Simulation summary

Calculations on Cd4TeSe3 [Pmm2] with r²SCAN+rVV10 yield a rms displacement along one axis at 298 K (Cd) of 0.153 Å, a rms displacement along one axis at 298 K (Te) of 0.136 Å and a rms displacement along one axis at 298 K (Se) of 0.132 Å.
With PBEsol, we obtain for Au substituting for Pd in NbRh2Pd [P4/mmm] (1 in 8) a substitution energy of 0.4 eV.
With r2SCAN, we obtain for Mg8TiHg7 [Pmm2] a volume of 20 Å³ per atom.
Calculations on electrons in HgCd4S5 [R3m] with r²SCAN + spin-orbit coupling yield a highest power factor over relaxation time (300 K) of 1.4 ×10¹⁰ W/(m K² s), a highest power factor over relaxation time (600 K) of 3.7 ×10¹⁰ W/(m K² s) and a highest power factor over relaxation time (900 K) of 6.4 ×10¹⁰ W/(m K² s).
Calculations on body-centered tetragonal indium(001)/cubic YbHg(100) with r²SCAN+rVV10 yield a work of separation of 1.82 J/m², a shortest distance across of 3.21 Å and a contact potential of 0.692 eV.
Calculations on D03 LaMg$_3$(110)/orthorhombic yttrium fluoride (010) with r²SCAN+rVV10 yield a shortest distance across of 2.08 Å and an interface dipole of 0.496 eV.
Calculations on the (110) surface plane of FeGa$_4$ [Im-3m, cubic] with r2SCAN yield a surface energy of 1.1 J/m².
Calculations on a Se monovacancy (VSe) in 3R-MoSeS (defect formation energy minimized over growth conditions) with r²SCAN+rVV10 with HSE06 band edges yield a formation energy with Fermi level in mid gap of 1.53 eV.
With r²SCAN + spin-orbit coupling, we obtain for electron transport in PbFCl-type PrOCl [P4/nmm, tetragonal] a highest power factor over relaxation time (300 K) of 3.1 ×10¹⁰ W/(m K² s), a highest power factor over relaxation time (600 K) of 17 ×10¹⁰ W/(m K² s) and a highest power factor over relaxation time (900 K) of 35 ×10¹⁰ W/(m K² s).
With r²SCAN and r²SCAN+rVV10, we obtain for β-TeO$_2$ an electronic permittivity of 4.84, an ionic permittivity of 12.2, a refractive index of 2.20, a birefringence of 0.312, a reflectance below the gap of 0.141 and an electronic polarisability of 6.12 Å³ per formula unit. As measured, it has a refractive index of 2.18 (tellurite, orthorhombic, at 671 nm) and a size of the birefringence of 0.35 (tellurite, single crystal, at 671 nm). As measured, TeO2 (alpha, tetragonal paratellurite, P41212) has an electronic permittivity of 5.38 (single crystal, along c, 300 K, FT-IR reflectance).
With HSE06, we obtain for CsZn4P2As [P4/mmm, no. 123] (keeping the CsCd4P2As lattice) (remark: without LO-TO splitting) a highest zone-center phonon of 250 cm⁻¹.
With r2SCAN, we obtain for NbPdB [Cmcm, orthorhombic] an electrons per atom (filled shells, Nb 4d) of 4.0, a band centre from the Fermi level (filled shells, Nb 4d) of -3.26 eV, an electrons per atom (filled shells, Pd 4d) of 9.2, a band centre from the Fermi level (filled shells, Pd 4d) of -3.40 eV, an electrons per atom (filled shells, B 2p) of 2.5 and a band centre from the Fermi level (filled shells, B 2p) of -4.75 eV.
With PBEsol+D3(BJ)-ATM, we obtain for the (11-20) surface of UCu2P2 [P-3m1] (3.8 Å film) a magnetic moment of 0.4 μB per atom.
With time-dependent r²SCAN, we obtain for ReRuB$_4$ [Pmma, orthorhombic] a main peak of electron energy loss by TDDFT of 27.4 eV.
With r2SCAN, we obtain for VRh$_4$Zn$_2$Ge [P4/mmm, tetragonal] a bulk modulus of 212 GPa.
Calculations on Na3Ca2BiO6 [Fddd] (at 300 K) with r2SCAN yield a lattice thermal conductivity (a) of 4.0 W/(m K), a lattice thermal conductivity (b) of 3.9 W/(m K) and a lattice thermal conductivity (c) of 3.7 W/(m K).
Calculations on La$_2$SbS$_5$ [Pbam, orthorhombic] with r2SCAN yield an interband ε2 (3 eV) of 7.4 and an interband ε2 (5 eV) of 12.
With r²SCAN+rVV10, we obtain for CaHf$_3$TiSe$_8$ [R-3m, rhombohedral] a quadrupole coupling size (Hf) of 518 MHz, a highest NQR line (Hf) of 111 MHz, a field gradient Vzz (Ti) of 2.64 ×10²¹ V/m², a field gradient's asymmetry (Ti) of 0.39, a quadrupole coupling size (Ti) of 15.8 MHz and a highest NQR line (Ti) of 3.33 MHz.
Calculations on InAl$_3$PAs$_3$ [Pmm2, orthorhombic] (uniaxial ε_[010] = -3%, ε$_⊥$ = 0) with r2SCAN (remark: without LO-TO splitting) yield a highest zone-center phonon of 436 cm⁻¹.
With r2SCAN, we obtain for Al5C3N [P63/mmc] (at 600 K) a lattice thermal conductivity within one 100 nm grain (a) of 7.1 W/(m K), a lattice thermal conductivity within one 100 nm grain (b) of 7.1 W/(m K) and a lattice thermal conductivity within one 100 nm grain (c) of 5.8 W/(m K).
With r2SCAN, we obtain for Ca$_2$Pt$_5$InAl$_2$ [P4/mbm, tetragonal] an electrons per atom (filled shells, Al 3p) of 2.3 and a band centre from the Fermi level (filled shells, Al 3p) of -4.29 eV.
Calculations on Ca-site La (LaCa) in BaCa$_2$(CO$_3$)$_2$F$_2$ [Cmcm, orthorhombic] with HSE06 yield a transition level above valence band (+1/-1) of 4.74 eV and a transition level below conduction band (+1/-1) of 2.04 eV.
Calculations on Sc$_8$GaS$_4$ [I4/m, tetragonal] with r2SCAN yield a volume of 20 Å³ per atom.
With r²SCAN+rVV10, we obtain for PdTi$_2$Se$_6$ [C2/m, monoclinic] a formation energy of -0.9 eV per atom.